DFT results

ordered ZnSn$_{0.5}$Si$_{0.5}$P$_{2}$ (space group I$\bar{4}$)
functional: HSE
mean atomic volume: 21 Å³ per atom

Cu$_{2}$GeAs$_{2}$ (space group I$\bar{4}$2d)
functional: GGA-PBEsol
mean atomic volume: 18 Å³ per atom

Sr$_{2}$Rh$_{4}$InGe$_{3}$ (space group P$\bar{4}$m2)
functional: r²SCAN
mean atomic volume: 19 Å³ per atom

Nd2CuO4-type La$_{2}$PdO$_{4}$
functional: r²SCAN
mean atomic volume: 15 Å³ per atom
lab value: volume 14.82 Å³/atom (diffraction)

B$_{3}$As$_{2}$Sb (space group P3m1)
functional: DFT-LDA
mean atomic volume: 15 Å³ per atom

SnS2 (space group R-3m)
functional: PET-MAD-S 1.6+D3(BJ) (machine-learned potential)
mean atomic volume: 23 Å³ per atom

CsFeVF$_{6}$ (space group Imma)
functional: r²SCAN+U
mean atomic volume: 16 Å³ per atom

K$_{3}$UV$_{2}$Se$_{6}$ (space group C2/m)
functional: r²SCAN+rVV10
mean atomic volume: 25 Å³ per atom

Ag$_{7}$In$_{3}$ (space group C2/m)
functional: PET-OMat-S (machine-learned potential)
mean atomic volume: 19 Å³ per atom

1T-niobium ditelluride (space group P$\bar{3}$m1)
functional: r²SCAN+D3(BJ)
mean atomic volume: 27 Å³ per atom
lab value: NbTe2 (C2/m): volume 26.20 Å³/atom (diffraction)

CaZnO2 (space group P4/mmm)
functional: GGA-PBEsol
mean atomic volume: 12 Å³ per atom

As$_{2}$SeS$_{2}$ (space group P2$_{1}$)
functional: r²SCAN+rVV10
mean atomic volume: 25 Å³ per atom